DFT results

[r2SCAN0] Ba2ZrTiO6 (space group P4mm, tetragonal), superlattice, 1/1 stacking: computed band gap = 5.08 eV; vs experiment: Ba2ZrTiO6 (alloy, Pm-3m): band gap 3.3 eV (diffuse reflectance)
[DFT-PBEsol] Ni2Al (space group Cmc21), at 2.5 GPa: frequency of the lowest Γ-point optical mode (negative values denote imaginary frequencies) = 83.65 cm-1
[DFT (r2SCAN)] NbPtGe (space group Pnma, orthorhombic): perceptual lightness L* = 77, CIE 1976 a* coordinate = 0.00, color parameter b* = 2, CIELAB chroma = 2
[r2SCAN+U+rVV10] Cs2TlWCl6 (space group Fm-3m, cubic): energy above the convex hull = 10 meV/atom, D_calc = 4.47 g/cm3
[MACE-MPA-0 (machine-learned potential)] Sc4ZrTaCo6 (space group I4/mmm, tetragonal): compression modulus = 128 GPa
[DFT (r2SCAN)] spinel ZnIn2O4 (space group Fd-3m): Frohlich constant for electrons = 0.954, electron polaron stabilization energy = 64 meV, conduction-band polaron mass = 0.26 m_e, mean LO phonon frequency ωLO = 67 meV
[PBEsol+DMFT at 600 K with J = 0.3 eV and a fixed double counting, paramagnetic] CoPd6Te (space group Fm-3m, cubic), j: 0.3, double counting: fixed, bands: pbesol, kelvin: 600: gap in the paramagnetic DMFT spectral function = 0.0 eV, maximum persistent local magnetic moment along one axis in the paramagnetic state (DMFT) = 1.80 μ_B, largest instantaneous local magnetic moment along one axis from DMFT = 1.93 μ_B
[DFT (r2SCAN)] Ti2In5 (space group P4/mbm): Ti 3d projected DOS at the Fermi level (states/eV per Ti atom) = 0.75, In 5s projected DOS at the Fermi level (states/eV per In atom) = 0.032, In 5p projected DOS at the Fermi level (states/eV per In atom) = 0.17